DFT results

With r2SCAN meta-GGA, we obtain for CaGeF6 (space group Imma) a net magnetization of 0.00 μB per atom.
With r2SCAN+rVV10, we obtain for Zn5Sb2Br4 (space group #5) a ΔH_f of -0.48 eV atom⁻¹.
With r2SCAN meta-GGA, we obtain for Hg2SnS4 (space group I-4) (remark: without LO-TO splitting) a top zone-centre optical mode of 340 1/cm.
With optB88-vdW, we obtain for a 2D sheet of HfSeTe (two layers, parallel, Te over Se) a D(E) averaged from about 0.2 eV below to about 0.2 eV above E_F of 0.209 states/eV per atom.
Calculations on the rubidium nickel phosphide Rb2NiP2 (space group #72) with r2SCAN meta-GGA yield a mass per unit volume of 3.36 g/cm3, an energy above the convex hull of competing phases of 234 meV per atom, a cohesive energy (E_coh) of 2.92 eV atom⁻¹ and an electronic density of states at the Fermi level N(E_F) of 0.70 per eV per atom.
Calculations on the scandium antimonide Sc2Sb (space group #129) with DFT (PBE) yield a mass per unit volume of 5.01 g/cm3, an energy above the convex hull of competing phases of -20 meV per atom, a cohesive energy (E_coh) of 4.43 eV atom⁻¹ and an electronic density of states at the Fermi level N(E_F) of 0.76 per eV per atom.
With HSE06 hybrid DFT, we obtain for RbSbS2 (space group #15) a calculated minimum direct energy gap of 2.47 eV.
With HSE06 hybrid DFT, we obtain for the sodium zinc phosphide NaZnP (space group #129) a calculated minimum direct energy gap of 1.78 eV.
Calculations on Ca4Se3O (space group Pm-3m) with DFT (PBEsol) yield a hole effective mass m_h* harmonically averaged over directions of 0.561 m0, a G_VRH of 39.03 GPa, a Young's modulus E in the Hill approximation of 95.47 GPa, an ω_max(Γ) of the simulation cell of 256.1 1/cm, a polycrystalline Poisson's ratio ν (Hill average) of 0.223 and a v_L (polycrystal) of 5.414 km/s.
With GW (G0W0 from r2SCAN), we obtain for RuSi4P4 (space group #1) (start: r²SCAN) a calculated band gap of 1.97 eV. Experiment gives RuSi4P4 (P1) an optical gap of 1.9 eV (at an unstated temperature, by diffuse reflectance).
Calculations on NbHfCN (space group #156) with DFT-LDA yield a D(E) averaged from about 0.2 eV below to about 0.2 eV above E_F of 0.173 states/eV per atom and an average Fermi velocity of 4.900 10⁵ m/s.
Calculations on BiSbSe2S (space group #62) with r2SCAN+rVV10 yield a frequency of the lowest Γ-point optical mode of 16 1/cm, a max. Gamma-point phonon frequency (incl. LO/TO splitting) of 323 1/cm and a mean wavenumber of the polar vibrational modes of 62 1/cm.
With r2SCAN meta-GGA, we obtain for NaCl3 (space group Pnma) an inverse absorption coefficient α⁻¹ at 30.4 nm from time-dependent density functional theory of 116.1 nm, an inverse absorption coefficient α⁻¹ at 58.4 nm from time-dependent density functional theory of 11.3 nm, a R(30.4 nm) from TDDFT of 0.23 %, a R(58.4 nm) from TDDFT of 7.9 % and an attenuation length at λ = 30.4 nm normalized to its value at λ = 58.4 nm of 10.3.
With DFT-LDA, we obtain for a sheet of 3R-NbSe2 (space group R3m) (3 layers) a cleavage energy E_cl of 0.32 J/m2.
Calculations on the titanium chromium nickel silicide TiCrNi3Si (space group #160) with r2SCAN meta-GGA yield a shear modulus of 122 GPa and a Young's modulus of 302 GPa.
With DFT (PBEsol), we obtain for YInNAs (space group #156) a wavenumber of the lowest-lying optical phonon at the Brillouin zone centre (negative if imaginary) of 78.60 1/cm.